{"formula": "CaFe2O4-type SrY2O4", "xc": "harmonic phonons in HSE06 (as a correction to r2SCAN's)", "lattice vibrational entropy at 298 K from HSE06 harmonic phonons [J/(mol K)]": 158.9, "heat capacity at 298 K in the harmonic approximation (HSE06) [J/(mol K)]": 145.6, "upper edge divided by lower edge of the lowest-frequency gap in the HSE06 phonon spectrum (set to 1 without a gap)": 1.09, "HSE06 highest zone-center phonon frequency without the non-analytical correction [cm^-1]": 623, "largest imaginary phonon frequency (HSE06, given as negative, 0 if none) [cm^-1]": 0, "lowest HSE06 optical phonon frequency at Γ (negative if imaginary) [cm^-1]": 68}
{"formula": "MoO3", "sg": "Pbcn, #60", "experiment": "MoO3 (Pnma): standard entropy 77.74 J/(mol K) (298.15 K); MoO3 (orthorhombic, Pnma): heat capacity 75 J/(mol K) (298 K); MoO3 (α, orthorhombic, Pnma): highest zone-centre phonon 995 cm⁻¹ (powder, Raman-active modes only, Raman scattering)", "xc": "harmonic phonons in HSE06 (as a correction to r2SCAN's)", "lattice vibrational entropy at 298 K from HSE06 harmonic phonons [J/(mol K)]": 75.6, "heat capacity at 298 K in the harmonic approximation (HSE06) [J/(mol K)]": 71.6, "upper edge divided by lower edge of the lowest-frequency gap in the HSE06 phonon spectrum (set to 1 without a gap)": 1, "HSE06 highest zone-center phonon frequency without the non-analytical correction [cm^-1]": 1081, "largest imaginary phonon frequency (HSE06, given as negative, 0 if none) [cm^-1]": 0, "lowest HSE06 optical phonon frequency at Γ (negative if imaginary) [cm^-1]": 25}
{"formula": "Y3GaO6", "sg": "Cmc21", "xc": "harmonic phonons in HSE06 (as a correction to r2SCAN's)", "lattice vibrational entropy at 298 K from HSE06 harmonic phonons [J/(mol K)]": 195, "heat capacity at 298 K in the harmonic approximation (HSE06) [J/(mol K)]": 196, "upper edge divided by lower edge of the lowest-frequency gap in the HSE06 phonon spectrum (set to 1 without a gap)": 1.07, "HSE06 highest zone-center phonon frequency without the non-analytical correction [cm^-1]": 685, "largest imaginary phonon frequency (HSE06, given as negative, 0 if none) [cm^-1]": 0, "lowest HSE06 optical phonon frequency at Γ (negative if imaginary) [cm^-1]": 94}
{"formula": "La3FeO6", "sg": "Cmc21, #36", "xc": "harmonic phonons in HSE06 (as a correction to r2SCAN's, with PBEsol+U's Born charges)", "lattice vibrational entropy at 298 K from HSE06 harmonic phonons [J/(mol K)]": 236, "heat capacity at 298 K in the harmonic approximation (HSE06) [J/(mol K)]": 207, "upper edge divided by lower edge of the lowest-frequency gap in the HSE06 phonon spectrum (set to 1 without a gap)": 1.06, "HSE06 highest zone-center phonon frequency without the non-analytical correction [cm^-1]": 653, "largest imaginary phonon frequency (HSE06, given as negative, 0 if none) [cm^-1]": 0, "lowest HSE06 optical phonon frequency at Γ (negative if imaginary) [cm^-1]": 68}
{"formula": "alpha-BeO", "experiment": "standard entropy 14.14 J/(mol K) (298.15 K), heat capacity 6.11 cal/(mol K) (α, 298 K), highest zone-centre phonon 1097 cm⁻¹ (bromellite, Raman)", "xc": "harmonic phonons in HSE06 (as a correction to r2SCAN's)", "lattice vibrational entropy at 298 K from HSE06 harmonic phonons [J/(mol K)]": 13.4, "heat capacity at 298 K in the harmonic approximation (HSE06) [J/(mol K)]": 24.8, "upper edge divided by lower edge of the lowest-frequency gap in the HSE06 phonon spectrum (set to 1 without a gap)": 1.07, "HSE06 highest zone-center phonon frequency without the non-analytical correction [cm^-1]": 898, "largest imaginary phonon frequency (HSE06, given as negative, 0 if none) [cm^-1]": 0, "lowest HSE06 optical phonon frequency at Γ (negative if imaginary) [cm^-1]": 340}
{"formula": "Cu2ZnGeSe2S2", "sg": "C2, #5", "xc": "harmonic phonons in HSE06 (as a correction to r2SCAN's)", "lattice vibrational entropy at 298 K from HSE06 harmonic phonons [J/(mol K)]": 267.2, "heat capacity at 298 K in the harmonic approximation (HSE06) [J/(mol K)]": 184.8, "upper edge divided by lower edge of the lowest-frequency gap in the HSE06 phonon spectrum (set to 1 without a gap)": 1.1, "HSE06 highest zone-center phonon frequency without the non-analytical correction [cm^-1]": 369, "largest imaginary phonon frequency (HSE06, given as negative, 0 if none) [cm^-1]": 0, "lowest HSE06 optical phonon frequency at Γ (negative if imaginary) [cm^-1]": 70}
{"formula": "Zr3SiO8", "sg": "I-42m, #121", "xc": "harmonic phonons in HSE06 (as a correction to r2SCAN's)", "lattice vibrational entropy at 298 K from HSE06 harmonic phonons [J/(mol K)]": 190, "heat capacity at 298 K in the harmonic approximation (HSE06) [J/(mol K)]": 210, "upper edge divided by lower edge of the lowest-frequency gap in the HSE06 phonon spectrum (set to 1 without a gap)": 1.02, "HSE06 highest zone-center phonon frequency without the non-analytical correction [cm^-1]": 854, "largest imaginary phonon frequency (HSE06, given as negative, 0 if none) [cm^-1]": 0, "lowest HSE06 optical phonon frequency at Γ (negative if imaginary) [cm^-1]": 128}
{"formula": "Sr2MnTaO6", "sg": "C2/m, #12", "xc": "harmonic phonons in HSE06 (with PBEsol+U's Born charges)", "lattice vibrational entropy at 298 K from HSE06 harmonic phonons [J/(mol K)]": 226, "heat capacity at 298 K in the harmonic approximation (HSE06) [J/(mol K)]": 200, "upper edge divided by lower edge of the lowest-frequency gap in the HSE06 phonon spectrum (set to 1 without a gap)": 1.09, "HSE06 highest zone-center phonon frequency without the non-analytical correction [cm^-1]": 855, "largest imaginary phonon frequency (HSE06, given as negative, 0 if none) [cm^-1]": 0, "lowest HSE06 optical phonon frequency at Γ (negative if imaginary) [cm^-1]": 41}
{"formula": "CaLaCrVO6", "sg": "Pc, #7", "xc": "harmonic phonons in HSE06 (with PBEsol+U's Born charges)", "lattice vibrational entropy at 298 K from HSE06 harmonic phonons [J/(mol K)]": 189, "heat capacity at 298 K in the harmonic approximation (HSE06) [J/(mol K)]": 193, "upper edge divided by lower edge of the lowest-frequency gap in the HSE06 phonon spectrum (set to 1 without a gap)": 1.06, "HSE06 highest zone-center phonon frequency without the non-analytical correction [cm^-1]": 789, "largest imaginary phonon frequency (HSE06, given as negative, 0 if none) [cm^-1]": 0, "lowest HSE06 optical phonon frequency at Γ (negative if imaginary) [cm^-1]": 93}
{"formula": "Mo2O3", "sg": "R-3c, #167", "xc": "harmonic phonons in HSE06 (with PBEsol+U's Born charges)", "lattice vibrational entropy at 298 K from HSE06 harmonic phonons [J/(mol K)]": 86.0, "heat capacity at 298 K in the harmonic approximation (HSE06) [J/(mol K)]": 92.5, "upper edge divided by lower edge of the lowest-frequency gap in the HSE06 phonon spectrum (set to 1 without a gap)": 1.16, "HSE06 highest zone-center phonon frequency without the non-analytical correction [cm^-1]": 742, "largest imaginary phonon frequency (HSE06, given as negative, 0 if none) [cm^-1]": 0, "lowest HSE06 optical phonon frequency at Γ (negative if imaginary) [cm^-1]": 147}
{"formula": "Li2O", "sg": "Pnma, #62", "experiment": "Li2O (Fm-3m): heat capacity 54.09 J/(mol K) (298.15 K, evaluated compilation); Li2O (antifluorite, Fm-3m): highest zone-centre phonon 520 cm⁻¹ (powder, Raman spectroscopy); Li2O (cubic, Fm-3m): standard entropy 37.6 J/(mol K) (298.15 K)", "xc": "harmonic phonons in HSE06 (as a correction to r2SCAN's)", "lattice vibrational entropy at 298 K from HSE06 harmonic phonons [J/(mol K)]": 41.4, "heat capacity at 298 K in the harmonic approximation (HSE06) [J/(mol K)]": 53.1, "upper edge divided by lower edge of the lowest-frequency gap in the HSE06 phonon spectrum (set to 1 without a gap)": 1, "HSE06 highest zone-center phonon frequency without the non-analytical correction [cm^-1]": 688, "largest imaginary phonon frequency (HSE06, given as negative, 0 if none) [cm^-1]": 0, "lowest HSE06 optical phonon frequency at Γ (negative if imaginary) [cm^-1]": 156}
{"formula": "Ba4SrFeOs2O12", "sg": "C2/m, #12", "xc": "HSE06, harmonic", "lattice vibrational entropy at 298 K from HSE06 harmonic phonons [J/(mol K)]": 534, "upper edge divided by lower edge of the lowest-frequency gap in the HSE06 phonon spectrum (set to 1 without a gap)": 1.06, "HSE06 highest zone-center phonon frequency without the non-analytical correction [cm^-1]": 828, "largest imaginary phonon frequency (HSE06, given as negative, 0 if none) [cm^-1]": 0, "lowest HSE06 optical phonon frequency at Γ (negative if imaginary) [cm^-1]": 45, "average vibrational frequency calculated with the HSE06 hybrid functional [cm^-1]": 292}
{"formula": "Ba2ZnAs2", "sg": "Ibam, #72", "xc": "harmonic phonons in HSE06 (as a correction to r2SCAN's)", "lattice vibrational entropy at 298 K from HSE06 harmonic phonons [J/(mol K)]": 218.5, "heat capacity at 298 K in the harmonic approximation (HSE06) [J/(mol K)]": 121.5, "upper edge divided by lower edge of the lowest-frequency gap in the HSE06 phonon spectrum (set to 1 without a gap)": 1, "HSE06 highest zone-center phonon frequency without the non-analytical correction [cm^-1]": 194, "largest imaginary phonon frequency (HSE06, given as negative, 0 if none) [cm^-1]": 0, "lowest HSE06 optical phonon frequency at Γ (negative if imaginary) [cm^-1]": 63}
{"formula": "calcite-type AlBO3", "sg": "R-3c, #167", "xc": "harmonic phonons in HSE06 (as a correction to r2SCAN's)", "lattice vibrational entropy at 298 K from HSE06 harmonic phonons [J/(mol K)]": 45.5, "heat capacity at 298 K in the harmonic approximation (HSE06) [J/(mol K)]": 69.0, "upper edge divided by lower edge of the lowest-frequency gap in the HSE06 phonon spectrum (set to 1 without a gap)": 1.03, "HSE06 highest zone-center phonon frequency without the non-analytical correction [cm^-1]": 1286, "largest imaginary phonon frequency (HSE06, given as negative, 0 if none) [cm^-1]": 0, "lowest HSE06 optical phonon frequency at Γ (negative if imaginary) [cm^-1]": 319}
{"formula": "SrCu2O2", "sg": "I41/amd, #141", "xc": "harmonic phonons in HSE06 (as a correction to r2SCAN's)", "lattice vibrational entropy at 298 K from HSE06 harmonic phonons [J/(mol K)]": 150.0, "heat capacity at 298 K in the harmonic approximation (HSE06) [J/(mol K)]": 106.5, "upper edge divided by lower edge of the lowest-frequency gap in the HSE06 phonon spectrum (set to 1 without a gap)": 1.78, "HSE06 highest zone-center phonon frequency without the non-analytical correction [cm^-1]": 604, "largest imaginary phonon frequency (HSE06, given as negative, 0 if none) [cm^-1]": 0, "lowest HSE06 optical phonon frequency at Γ (negative if imaginary) [cm^-1]": 68}
{"formula": "HgGa2O4", "sg": "Fd-3m, #227", "xc": "harmonic phonons in HSE06 (as a correction to r2SCAN's)", "lattice vibrational entropy at 298 K from HSE06 harmonic phonons [J/(mol K)]": 150.5, "heat capacity at 298 K in the harmonic approximation (HSE06) [J/(mol K)]": 137.2, "upper edge divided by lower edge of the lowest-frequency gap in the HSE06 phonon spectrum (set to 1 without a gap)": 1.1, "HSE06 highest zone-center phonon frequency without the non-analytical correction [cm^-1]": 719, "largest imaginary phonon frequency (HSE06, given as negative, 0 if none) [cm^-1]": 0, "lowest HSE06 optical phonon frequency at Γ (negative if imaginary) [cm^-1]": 89}
{"formula": "MnGa4O8", "sg": "C2/m", "xc": "harmonic phonons in HSE06 (as a correction to r2SCAN's, with PBEsol+U's Born charges)", "lattice vibrational entropy at 298 K from HSE06 harmonic phonons [J/(mol K)]": 211, "heat capacity at 298 K in the harmonic approximation (HSE06) [J/(mol K)]": 233, "upper edge divided by lower edge of the lowest-frequency gap in the HSE06 phonon spectrum (set to 1 without a gap)": 1, "HSE06 highest zone-center phonon frequency without the non-analytical correction [cm^-1]": 806, "largest imaginary phonon frequency (HSE06, given as negative, 0 if none) [cm^-1]": 0, "lowest HSE06 optical phonon frequency at Γ (negative if imaginary) [cm^-1]": 112}
{"formula": "Ca4Nb2O9", "sg": "P-3c1", "xc": "harmonic phonons in HSE06 (as a correction to r2SCAN's)", "lattice vibrational entropy at 298 K from HSE06 harmonic phonons [J/(mol K)]": 286, "heat capacity at 298 K in the harmonic approximation (HSE06) [J/(mol K)]": 291, "upper edge divided by lower edge of the lowest-frequency gap in the HSE06 phonon spectrum (set to 1 without a gap)": 1, "HSE06 highest zone-center phonon frequency without the non-analytical correction [cm^-1]": 781, "largest imaginary phonon frequency (HSE06, given as negative, 0 if none) [cm^-1]": 0, "lowest HSE06 optical phonon frequency at Γ (negative if imaginary) [cm^-1]": 76}
{"formula": "SrCd3O4", "sg": "Cmmm, #65", "xc": "harmonic phonons in HSE06 (as a correction to r2SCAN's)", "lattice vibrational entropy at 298 K from HSE06 harmonic phonons [J/(mol K)]": 228.8, "heat capacity at 298 K in the harmonic approximation (HSE06) [J/(mol K)]": 177.6, "upper edge divided by lower edge of the lowest-frequency gap in the HSE06 phonon spectrum (set to 1 without a gap)": 1, "HSE06 highest zone-center phonon frequency without the non-analytical correction [cm^-1]": 490, "largest imaginary phonon frequency (HSE06, given as negative, 0 if none) [cm^-1]": 0, "lowest HSE06 optical phonon frequency at Γ (negative if imaginary) [cm^-1]": 87}
{"formula": "Mn4Ta2O9", "sg": "P-3c1, #165", "experiment": "highest zone-centre phonon 789 cm⁻¹ (polycrystal, 295 K, Raman)", "xc": "harmonic phonons in HSE06 (as a correction to r2SCAN's, with PBEsol+U's Born charges)", "lattice vibrational entropy at 298 K from HSE06 harmonic phonons [J/(mol K)]": 316, "heat capacity at 298 K in the harmonic approximation (HSE06) [J/(mol K)]": 296, "upper edge divided by lower edge of the lowest-frequency gap in the HSE06 phonon spectrum (set to 1 without a gap)": 1.02, "HSE06 highest zone-center phonon frequency without the non-analytical correction [cm^-1]": 799, "largest imaginary phonon frequency (HSE06, given as negative, 0 if none) [cm^-1]": 0, "lowest HSE06 optical phonon frequency at Γ (negative if imaginary) [cm^-1]": 59}
{"formula": "La2WN3", "sg": "Immm, #71", "xc": "harmonic phonons in HSE06 (as a correction to r2SCAN's)", "lattice vibrational entropy at 298 K from HSE06 harmonic phonons [J/(mol K)]": 156.0, "heat capacity at 298 K in the harmonic approximation (HSE06) [J/(mol K)]": 124.8, "upper edge divided by lower edge of the lowest-frequency gap in the HSE06 phonon spectrum (set to 1 without a gap)": 1, "HSE06 highest zone-center phonon frequency without the non-analytical correction [cm^-1]": 647, "largest imaginary phonon frequency (HSE06, given as negative, 0 if none) [cm^-1]": 0, "lowest HSE06 optical phonon frequency at Γ (negative if imaginary) [cm^-1]": 109}
{"formula": "Mn3WO6", "sg": "R-3, #148", "xc": "harmonic phonons in HSE06 (as a correction to r2SCAN's, with PBEsol+U's Born charges)", "lattice vibrational entropy at 298 K from HSE06 harmonic phonons [J/(mol K)]": 223, "heat capacity at 298 K in the harmonic approximation (HSE06) [J/(mol K)]": 199, "upper edge divided by lower edge of the lowest-frequency gap in the HSE06 phonon spectrum (set to 1 without a gap)": 1.1, "HSE06 highest zone-center phonon frequency without the non-analytical correction [cm^-1]": 832, "largest imaginary phonon frequency (HSE06, given as negative, 0 if none) [cm^-1]": 0, "lowest HSE06 optical phonon frequency at Γ (negative if imaginary) [cm^-1]": 65}
{"formula": "Magnéli phase V5O9", "sg": "P-1, #2", "experiment": "standard entropy 258.74 J/(mol K) (298 K)", "xc": "HSE06, harmonic", "lattice vibrational entropy at 298 K from HSE06 harmonic phonons [J/(mol K)]": 210, "upper edge divided by lower edge of the lowest-frequency gap in the HSE06 phonon spectrum (set to 1 without a gap)": 1, "HSE06 highest zone-center phonon frequency without the non-analytical correction [cm^-1]": 863, "largest imaginary phonon frequency (HSE06, given as negative, 0 if none) [cm^-1]": 0, "lowest HSE06 optical phonon frequency at Γ (negative if imaginary) [cm^-1]": 153, "average vibrational frequency calculated with the HSE06 hybrid functional [cm^-1]": 409}
{"formula": "Sr6CdZr(BO3)6", "sg": "R-3, #148", "xc": "harmonic phonons in HSE06 (as a correction to r2SCAN's)", "lattice vibrational entropy at 298 K from HSE06 harmonic phonons [J/(mol K)]": 653, "heat capacity at 298 K in the harmonic approximation (HSE06) [J/(mol K)]": 547, "upper edge divided by lower edge of the lowest-frequency gap in the HSE06 phonon spectrum (set to 1 without a gap)": 1.03, "HSE06 highest zone-center phonon frequency without the non-analytical correction [cm^-1]": 1367, "largest imaginary phonon frequency (HSE06, given as negative, 0 if none) [cm^-1]": 0, "lowest HSE06 optical phonon frequency at Γ (negative if imaginary) [cm^-1]": 66}
{"formula": "SrV4O9", "sg": "P4/n, #85", "xc": "harmonic phonons in HSE06 (with PBEsol+U's Born charges)", "lattice vibrational entropy at 298 K from HSE06 harmonic phonons [J/(mol K)]": 259, "heat capacity at 298 K in the harmonic approximation (HSE06) [J/(mol K)]": 253, "upper edge divided by lower edge of the lowest-frequency gap in the HSE06 phonon spectrum (set to 1 without a gap)": 1.41, "HSE06 highest zone-center phonon frequency without the non-analytical correction [cm^-1]": 1082, "largest imaginary phonon frequency (HSE06, given as negative, 0 if none) [cm^-1]": 0, "lowest HSE06 optical phonon frequency at Γ (negative if imaginary) [cm^-1]": 99}
{"formula": "MgSn(BO3)2", "sg": "R-3, #148", "xc": "harmonic phonons in HSE06 (as a correction to r2SCAN's)", "lattice vibrational entropy at 298 K from HSE06 harmonic phonons [J/(mol K)]": 128, "heat capacity at 298 K in the harmonic approximation (HSE06) [J/(mol K)]": 151, "upper edge divided by lower edge of the lowest-frequency gap in the HSE06 phonon spectrum (set to 1 without a gap)": 1.33, "HSE06 highest zone-center phonon frequency without the non-analytical correction [cm^-1]": 1267, "largest imaginary phonon frequency (HSE06, given as negative, 0 if none) [cm^-1]": 0, "lowest HSE06 optical phonon frequency at Γ (negative if imaginary) [cm^-1]": 220}
{"formula": "hexagonal delafossite AgFeO2", "xc": "harmonic phonons in HSE06 (as a correction to r2SCAN's, with PBEsol+U's Born charges)", "lattice vibrational entropy at 298 K from HSE06 harmonic phonons [J/(mol K)]": 92.8, "heat capacity at 298 K in the harmonic approximation (HSE06) [J/(mol K)]": 81.2, "upper edge divided by lower edge of the lowest-frequency gap in the HSE06 phonon spectrum (set to 1 without a gap)": 1, "largest imaginary phonon frequency (HSE06, given as negative, 0 if none) [cm^-1]": 0, "average vibrational frequency calculated with the HSE06 hybrid functional [cm^-1]": 304, "vibrational zero-point energy (ZPE) with the HSE06 hybrid functional [meV/atom]": 56.6}
{"formula": "rhombohedral V2O3", "experiment": "standard entropy 23.58 cal/(mol K) (298 K), heat capacity 103.2 J/(mol K) (298.15 K, evaluated compilation)", "xc": "harmonic phonons in HSE06 (with PBEsol+U's Born charges)", "lattice vibrational entropy at 298 K from HSE06 harmonic phonons [J/(mol K)]": 75.5, "heat capacity at 298 K in the harmonic approximation (HSE06) [J/(mol K)]": 92.0, "upper edge divided by lower edge of the lowest-frequency gap in the HSE06 phonon spectrum (set to 1 without a gap)": 1, "HSE06 highest zone-center phonon frequency without the non-analytical correction [cm^-1]": 692, "largest imaginary phonon frequency (HSE06, given as negative, 0 if none) [cm^-1]": 0, "lowest HSE06 optical phonon frequency at Γ (negative if imaginary) [cm^-1]": 214}
{"formula": "corundum-type Ga2O3", "experiment": "Ga2O3 (C2/m): standard entropy 20.23 cal/(mol K) (298 K); Ga2O3 (corundum, R-3c): highest zone-centre phonon 686.7 cm⁻¹ (film, Raman scattering); Ga2O3 (rhombic): heat capacity 92.1 J/(mol K) (298 K)", "xc": "harmonic phonons in HSE06 (as a correction to r2SCAN's)", "lattice vibrational entropy at 298 K from HSE06 harmonic phonons [J/(mol K)]": 81.5, "heat capacity at 298 K in the harmonic approximation (HSE06) [J/(mol K)]": 92.0, "upper edge divided by lower edge of the lowest-frequency gap in the HSE06 phonon spectrum (set to 1 without a gap)": 1, "HSE06 highest zone-center phonon frequency without the non-analytical correction [cm^-1]": 708, "largest imaginary phonon frequency (HSE06, given as negative, 0 if none) [cm^-1]": 0, "lowest HSE06 optical phonon frequency at Γ (negative if imaginary) [cm^-1]": 158}
{"formula": "delafossite CuFeO2", "sg": "R-3m", "experiment": "standard entropy 88.9 J/(mol K) (298 K), heat capacity 19.13 cal/(mol K) (298 K)", "xc": "harmonic phonons in HSE06 (as a correction to r2SCAN's, with PBEsol+U's Born charges)", "lattice vibrational entropy at 298 K from HSE06 harmonic phonons [J/(mol K)]": 86.4, "heat capacity at 298 K in the harmonic approximation (HSE06) [J/(mol K)]": 78.8, "upper edge divided by lower edge of the lowest-frequency gap in the HSE06 phonon spectrum (set to 1 without a gap)": 1.09, "largest imaginary phonon frequency (HSE06, given as negative, 0 if none) [cm^-1]": 0, "average vibrational frequency calculated with the HSE06 hybrid functional [cm^-1]": 328, "vibrational zero-point energy (ZPE) with the HSE06 hybrid functional [meV/atom]": 61.0}
{"formula": "BaCu2O2", "sg": "I41/amd, #141", "xc": "harmonic phonons in HSE06 (as a correction to r2SCAN's)", "lattice vibrational entropy at 298 K from HSE06 harmonic phonons [J/(mol K)]": 159.0, "heat capacity at 298 K in the harmonic approximation (HSE06) [J/(mol K)]": 107.0, "upper edge divided by lower edge of the lowest-frequency gap in the HSE06 phonon spectrum (set to 1 without a gap)": 1.61, "HSE06 highest zone-center phonon frequency without the non-analytical correction [cm^-1]": 607, "largest imaginary phonon frequency (HSE06, given as negative, 0 if none) [cm^-1]": 0, "lowest HSE06 optical phonon frequency at Γ (negative if imaginary) [cm^-1]": 59}
{"formula": "CaFe2O4-type MgAl2O4", "experiment": "MgAl2O4 (cubic spinel, Fd-3m): highest zone-centre phonon 782 cm⁻¹ (single crystal, Raman spectroscopy); MgAl2O4 (spinel, Fd-3m): standard entropy 19.268 cal/(mol K) (298.15 K, integrated heat capacity only, excludes configurational entropy of cation disorder, low-temperature calorimetry), heat capacity 120 J/(mol K)", "xc": "harmonic phonons in HSE06 (as a correction to r2SCAN's)", "lattice vibrational entropy at 298 K from HSE06 harmonic phonons [J/(mol K)]": 86.1, "heat capacity at 298 K in the harmonic approximation (HSE06) [J/(mol K)]": 116.9, "upper edge divided by lower edge of the lowest-frequency gap in the HSE06 phonon spectrum (set to 1 without a gap)": 1, "HSE06 highest zone-center phonon frequency without the non-analytical correction [cm^-1]": 866, "largest imaginary phonon frequency (HSE06, given as negative, 0 if none) [cm^-1]": 0, "lowest HSE06 optical phonon frequency at Γ (negative if imaginary) [cm^-1]": 115}